Calculated properties

NiCaF4 in C2/c
functional: r2SCAN+U
Néel temperature TN: 6.8 K
mean-field critical temperature: 9.6 K
Curie–Weiss temperature: -10 K
magnon bandwidth: 2.5 meV
maximum spin-wave velocity: 1.1 km/s
magnon velocity (minimum): 0.75 km/s

V2NiPd in P4/mmm
functional: r²SCAN
remark: With all its spins parallel, the crystal lies 33 meV per spin above this order in r2SCAN, which is far less than in the model. So its spins don't follow the model, and none of these values can be relied on
Néel temperature TN: 240 K
mean-field critical temperature: 347 K
Curie–Weiss temperature: -199 K
magnon bandwidth: 135 meV
maximum spin-wave velocity: 27 km/s
magnon velocity (minimum): 22 km/s

CuSc2B4O10 in P21/c
functional: r2SCAN+U
Néel temperature TN: 1.0 K
mean-field critical temperature: 1.7 K
Curie–Weiss temperature: 0.82 K
magnon bandwidth: 1.6 meV
maximum spin-wave velocity: 0.28 km/s
magnon velocity (minimum): 0.12 km/s

ZnOs2O6 in P42/mnm
functional: r²SCAN
remark: With all its spins parallel, the crystal lies 93 meV per spin above this order in r2SCAN, which is far less than in the model. So its spins don't follow the model, and none of these values can be relied on
Néel temperature TN: 729 K
mean-field critical temperature: 1060 K
Curie–Weiss temperature: -1140 K
magnon bandwidth: 285 meV
maximum spin-wave velocity: 100 km/s
magnon velocity (minimum): 81 km/s

FeLuPoO6 in P-31c
functional: r2SCAN+U
Néel temperature TN: 4.3 K
mean-field critical temperature: 5.8 K
Curie–Weiss temperature: -6.1 K
magnon bandwidth: 0.69 meV
maximum spin-wave velocity: 0.41 km/s

IrAcLiO5 in C2/c
functional: r²SCAN
Néel temperature TN: 123 K
mean-field critical temperature: 174 K
Curie–Weiss temperature: -214 K
magnon bandwidth: 38 meV
maximum spin-wave velocity: 16 km/s

MnTi2O5 in C2/c
functional: r2SCAN+U
Néel temperature TN: 28 K
mean-field critical temperature: 49 K
Curie–Weiss temperature: -45 K
magnon bandwidth: 5.2 meV
maximum spin-wave velocity: 2.6 km/s
magnon velocity (minimum): 1.1 km/s

FeB2O4 in P-1
functional: r2SCAN+U
Néel temperature TN: 34 K
mean-field critical temperature: 92 K
Curie–Weiss temperature: -65 K
magnon bandwidth: 13 meV
maximum spin-wave velocity: 3.5 km/s
magnon velocity (minimum): 1.3 km/s

SnCo2Ti2 in Cmmm
functional: r²SCAN
Néel temperature TN: 332 K
mean-field critical temperature: 455 K
Curie–Weiss temperature: 237 K

CoVAs in Pnma
functional: r²SCAN
Néel temperature TN: 597 K
mean-field critical temperature: 857 K
Curie–Weiss temperature: -630 K
magnon bandwidth: 298 meV

Hf2Sb in I4/mmm
functional: r²SCAN
Néel temperature TN: 84 K
mean-field critical temperature: 97 K
magnon bandwidth: 312 meV

scheelite-type potassium tetraoxoruthenate(VII)
functional: r²SCAN
Néel temperature TN: 24 K
mean-field critical temperature: 37 K
Curie–Weiss temperature: -36 K
magnon bandwidth: 21 meV
maximum spin-wave velocity: 10 km/s
magnon velocity (minimum): 6.6 km/s
observed: Néel temperature 22.4 K, Curie-Weiss temperature -77 K (from the magnetic susceptibility, on a powder)